Simulation summary

GGA-PBEsol predicts that PtAuCu6 (Fm-3m) has a bulk modulus of 185 GPa.

r2SCAN meta-GGA predicts that Ir3Sn (I4/mmm) has a bulk modulus of 283 GPa.

r2SCAN meta-GGA predicts that Be4NpN4 (I4/m) has a bulk modulus of 215 GPa.

GGA-PBEsol predicts that Ga2AlN3 (I-4m2) has a bulk modulus of 194 GPa.

r2SCAN meta-GGA predicts that Sc2Co2Sn (P4/mbm) (nonmagnetic calculation) has a bulk modulus of 113 GPa.

GGA-PBE predicts that VCr2P (I-4) has a bulk modulus of 224 GPa.

r2SCAN meta-GGA gives Li2CdPb (F-43m) a bulk modulus of 36 GPa.

GGA-PBEsol gives zinc blende silicon carbide (under uniaxial strain of +1% in the [001] direction) a bulk modulus of 218 GPa. In the lab, unstrained SiC (zinc-blende (B3, 3C), F-43m) shows a bulk modulus of 221 GPa (powder, 300 K, in situ synchrotron XRD).

PET-OMAD-S (machine-learned potential) predicts that rock salt hafnium mononitride (under 3 GPa) has a bulk modulus of 264 GPa. As measured, HfN (Fm-3m) at ambient pressure has a bulk modulus of 260 GPa.